| formula | space group | case | functional | remark | result | lab value |
|---|---|---|---|---|---|---|
| LaGa3 | C2/m | (001) surface, 6.9 Å film | HSEsol | - | near-Fermi-level density of states (DOS, window half-width ≈ 0.2 eV) 0.552 states/eV per atom | - |
| TiW2NiSi4 (titanium tungsten nickel silicide) | Pm, #6 | uniaxial strain ∥ [010]: +2.4% | OFR2 | - | near-Fermi-level density of states (DOS, window half-width ≈ 0.2 eV) 0.652 states/eV per atom | - |
| Si2C3 | Imma, #74 | - | rVV10 | - | near-Fermi-level density of states (DOS, window half-width ≈ 0.2 eV) 0.253 states/eV per atom | - |
| Ti2WP2 (titanium tungsten phosphide) | P4/mbm, #127 | - | HSE12s | - | near-Fermi-level density of states (DOS, window half-width ≈ 0.2 eV) 0.379 states/eV per atom | - |
| intermetallic Sc5SnBi4(110) | I4/m, #87 | 6.6 Å thick | r2SCAN | - | near-Fermi-level density of states (DOS, window half-width ≈ 0.2 eV) 0.562 states/eV per atom | - |
| Ru2Ni2Ti2ZrHf | P-4m2, #115 | - | rVV10 | - | near-Fermi-level density of states (DOS, window half-width ≈ 0.2 eV) 0.977 states/eV per atom | - |
| Ti6In2P (titanium indium phosphide) | P-62m, #189 | - | LDA | - | near-Fermi-level density of states (DOS, window half-width ≈ 0.2 eV) 0.862 states/eV per atom | - |
| ZrAl3-type InPd3 | - | uniaxial strain ∥ [001]: +1.5% | PBEsol | doubtful: the average over energy may be far from the value at the Fermi level itself, and can even change the other way | near-Fermi-level density of states (DOS, window half-width ≈ 0.2 eV) 0.487 states/eV per atom | - |
| intermetallic Nb2Cr3Mo | R-3m, #166 | -1% biaxial strain parallel to (0001) | MN15-L | - | near-Fermi-level density of states (DOS, window half-width ≈ 0.2 eV) 1.077 states/eV per atom | - |
| Si3CSn2 | Imm2, #44 | -1.5% biaxial strain parallel to (100) | SCAN | - | near-Fermi-level density of states (DOS, window half-width ≈ 0.2 eV) 0.099 states/eV per atom | - |
| BaZnIn | C2/m | (010) surface, 10.0 Å film | LDA | - | near-Fermi-level density of states (DOS, window half-width ≈ 0.2 eV) 0.656 states/eV per atom | - |
| intermetallic Nb2Mn | P-3m1, #164 | - | PBEsol | - | near-Fermi-level density of states (DOS, window half-width ≈ 0.2 eV) 0.749 states/eV per atom | - |
| NbNiCo4 | F-43m | - | LDA | - | near-Fermi-level density of states (DOS, window half-width ≈ 0.2 eV) 1.849 states/eV per atom; degree of spin polarisation around EF -65.82 %; highest spin magnetic moment among all atomic sites 0.944 Bohr magnetons | - |
| intermetallic LiTiZnGa | Pmmm, #47 | using the MgTiZnGa cell parameters | HSEsol | - | near-Fermi-level density of states (DOS, window half-width ≈ 0.2 eV) 0.362 states/eV per atom; avg. Fermi velocity vF 5.478 10⁵ m/s | - |
| NbSi (niobium silicide) | Pm-3m, #221 | - | PBEsol | - | near-Fermi-level density of states (DOS, window half-width ≈ 0.2 eV) 0.782 states/eV per atom; avg. Fermi velocity vF 4.803 10⁵ m/s; intraband plasma frequency ωp (isotropic average) 6.220 eV; directionally averaged resistivity–mean free path product 7.422 10⁻¹⁶ Ω m²; ΔE (vs. Cmcm phase) 376.8 meV per atom | - |
| intermetallic Rh2CoAl(110) | Fm-3m, #225 | 6.3 Å thick | PBEsol | - | near-Fermi-level density of states (DOS, window half-width ≈ 0.2 eV) 1.289 states/eV per atom; degree of spin polarisation around EF -54.97 %; highest spin magnetic moment among all atomic sites 2.086 Bohr magnetons | - |
| La2Ni4GaSi3 (lanthanum nickel gallium silicide) | P-4m2, #115 | - | PBEsol | - | near-Fermi-level density of states (DOS, window half-width ≈ 0.2 eV) 0.724 states/eV per atom | - |
| intermetallic MoIr2Co | Cmcm, #63 | - | LAK | - | near-Fermi-level density of states (DOS, window half-width ≈ 0.2 eV) 0.824 states/eV per atom | - |
| NaPrRuH6 | F-43m | - | r2SCAN | - | near-Fermi-level density of states (DOS, window half-width ≈ 0.2 eV) 0.902 states/eV per atom; degree of spin polarisation around EF 100 %; highest spin magnetic moment among all atomic sites 1.883 Bohr magnetons | - |
| VPt5 | Cmmm | - | WC | - | near-Fermi-level density of states (DOS, window half-width ≈ 0.2 eV) 1.152 states/eV per atom; degree of spin polarisation around EF 21.94 %; highest spin magnetic moment among all atomic sites 0.655 Bohr magnetons | - |
| intermetallic UPd2Al3 | P6/mmm, #191 | - | WC | not the ground state | near-Fermi-level density of states (DOS, window half-width ≈ 0.2 eV) 1.344 states/eV per atom; degree of spin polarisation around EF 69.48 %; highest spin magnetic moment among all atomic sites 1.963 Bohr magnetons | ordered moment = 0.85 μB (hexagonal, for U) |
| SrNiGaGe2 (strontium nickel gallium germanide) | I4mm, #107 | - | r2SCAN+rVV10 | - | near-Fermi-level density of states (DOS, window half-width ≈ 0.2 eV) 0.306 states/eV per atom | - |
| La4Pb2O (lanthanum lead oxide) | I4/mmm, #139 | uniaxial strain ∥ [100]: -2.4% | PBEsol | - | near-Fermi-level density of states (DOS, window half-width ≈ 0.2 eV) 1.207 states/eV per atom; energy difference ΔE with respect to the unstrained lattice 4.912 meV per atom; applied uniaxial stress (σ > 0 for tension) -2.007 GPa | - |
| WNb3CN2 | Imm2, #44 | - | HISS | - | near-Fermi-level density of states (DOS, window half-width ≈ 0.2 eV) 0.252 states/eV per atom | - |